compound; symmetry; case; functional; remark; result; experiment
Cs₃Eu₂Cl₉; #164; -; r2SCAN+rVV10; -; "mean Bader basin volume (Cs) 38.8 Å³; mean Bader basin volume (Eu) 16.6 Å³; mean Bader basin volume (Cl) 33.8 Å³"; -
Zr₂BiO₂ (101); #139; 7.1 Å thick; rMS-RPBEl; doubtful: it includes the strain energy of another functional's geometry; surface energy 0.94 J/m2; -
MgS; #136; -; r²SCAN; -; energy of formation -1.63 eV/atom; MgS (Fm-3m): formation enthalpy -347 kJ/mol, or -1.8 eV/atom (298 K)
Ba₃Ru₂O₉; #167; -; r²SCAN; -; volume 14.4 Å³/atom; -
NaAu₃ZrTe₄; #111; biaxially strained by -2.4% in the (100) plane; HSE; doubtful; mean electron mass 0.74 m_e; -
InSnTe₂; #166; -; r2SCAN+rVV10; -; "spin polarisation of the current, negative for the minority spin 0.00 %; root-mean-square Fermi velocity 7.94 10⁵ m/s; lowest plasma frequency of any direction 4.59 eV; resistivity times mean free path 19.0 10⁻¹⁶ Ω m²; resistivity times mean free path, along the best axis 17.5 10⁻¹⁶ Ω m²; resistivity times mean free path, along the worst axis 19.8 10⁻¹⁶ Ω m²"; -
Fm-3m CaS(100) on P-62m CaAgP(10-10); -; -; r2SCAN+rVV10; -; "work of separation 0.947 J/m²; shortest distance across 2.78 Å; interface dipole -1.08 eV"; -
LaOI on InSe; -; -; HSE06 with r2SCAN's spin-orbit shift; -; "calculated lower sheet's gap 2.39 eV; calculated upper sheet's gap 4.50 eV"; -
TaRh; #123; -; BEEF-vdW; -; volume 16.0 Å³/atom; -
PdAuIn₄; #123; -; r²SCAN; metallic, and in good metals electrons carry most of the heat; "electronic thermal conductivity by Wiedemann Franz at 300 K 110 W/(m K); bulk over shear modulus 3.00; longitudinal sound speed 3.55 km/s; transverse sound speed 1.70 km/s; mean sound speed 1.92 km/s; Debye temperature 202 K; minimum lattice thermal conductivity 0.48 W/(m K)"; -
LiHC₂O₂; #2; -; r²SCAN; -; volume 9.7 Å³/atom; volume 9.79 Å³/atom (120 K, diffraction)
Zn₂SiO₄ (301); #121; top layer O (out of ZnO), then half a layer of O, Zn (out of ZnO) and Si, from the bulk band edges; HSE; -; surface electron affinity 4.73 eV; -
NaGdTiO4; P4/nmm; -; r²SCAN; -; bulk modulus 125 GPa; -
AgPd₂AuF₈; #2; -; HSE; -; calculated least direct gap 1.17 eV; -
TiVS4; C2/m; -; r2SCAN+rVV10; -; "quadrupole coupling size (V) 4.25 MHz; highest NQR line (V) 0.909 MHz"; -
CaZn₃Si₂; #12; -; r²SCAN; -; "absorption of a small sphere in water (400 to 700 nm) 9.1 μm²/μm³; absorption of a small sphere in water (700 to 1350 nm) 4.1 μm²/μm³"; -
Y₆PdBi₂; #189; -; r2SCAN+rVV10; -; states at the Fermi level 0.59 per eV per atom; -
BiSb₃Te₆ (100); #8; top layer 2 Te, then Sb, from the bulk band edges; HSE; -; surface electron affinity 4.36 eV; -
Nd₂Ni₂Cd; #127; -; r²SCAN; -; "field gradient Vzz (Ni) 4.57 ×10²¹ V/m²; field gradient's asymmetry (Ni) 0.05; quadrupole coupling size (Ni) 17.9 MHz; highest NQR line (Ni) 8.95 MHz; field gradient Vzz (Cd) 5.48 ×10²¹ V/m²; field gradient's asymmetry (Cd) 0.00"; -
Ta₈Rh (101̄1); #148; -; r²SCAN; -; surface energy 2.78 J/m2; -
KY(TeO₃)₂; #62; -; r²SCAN; -; "hole mass (along a) 0.99 m_e; hole mass (along c) 2.3 m_e; hole mass (along b) 4.7 m_e"; -
MoS₂(0001) (P6₃/mmc) deposited on MgO₂H₂(0001) (P3̄m1); -; -; r2SCAN+rVV10 with HSE06 band edges; -; "valence offset (film less substrate) 0.281 eV; conduction offset (film less substrate) -4.82 eV"; -
Be₂SiO₄; #7; temperature: 300; r²SCAN; -; "lattice thermal conductivity along c at 300 K by the Boltzmann equation in r2SCAN 95.32 W/(m K); ratio of the lattice thermal conductivity to the linear expansion at 300 K in r2SCAN 19.58 MW/m"; -
EuThF₆; #67; -; r²SCAN; -; mean electron mass 16.00 m_e; -
In-Ga-Zn-Sn-O glass (cation ratio In:Ga:Zn:Sn = 46:24:20:10); -; -; r2SCAN+rVV10; "a learned potential made the glass; this method failed its lab check; its conductivities tend to be low"; "Allen-Feldman thermal conductivity (100 K) 0.446 W/(m K); Allen-Feldman thermal conductivity (150 K) 0.580 W/(m K); Allen-Feldman thermal conductivity (200 K) 0.671 W/(m K); Allen-Feldman thermal conductivity (250 K) 0.733 W/(m K); Allen-Feldman thermal conductivity (400 K) 0.827 W/(m K); Allen-Feldman thermal conductivity (500 K) 0.855 W/(m K)"; -
CePtAl5; P4/mmm; -; r²SCAN; -; "reflectance (450 nm) 50 %; reflectance (550 nm) 53 %; reflectance (633 nm) 58 %; reflectance (650 nm) 57 %"; -
TlGeS₂; #62; -; r2SCAN+rVV10; -; bulk modulus 24 GPa; -
SnGe₂F₈; #12; -; r2SCAN+rVV10; without LO-TO splitting; top optical phonon 562 cm-1; -
Ga₃InAsSb₂P; #6; -; r²SCAN; without LO-TO splitting; top optical phonon 343 cm-1; -
InGa₂Al₃As₆; #25; -; SCAN; doubtful: it includes the strain energy of another functional's geometry; energy of formation -0.47 eV/atom; -
Ga2Al3SI9; P1; -; HSE; -; calculated least direct gap 4.11 eV; -
Co2Sn3Pb; Fmm2; -; HSE12; -; calculated band gap 0.00 eV; -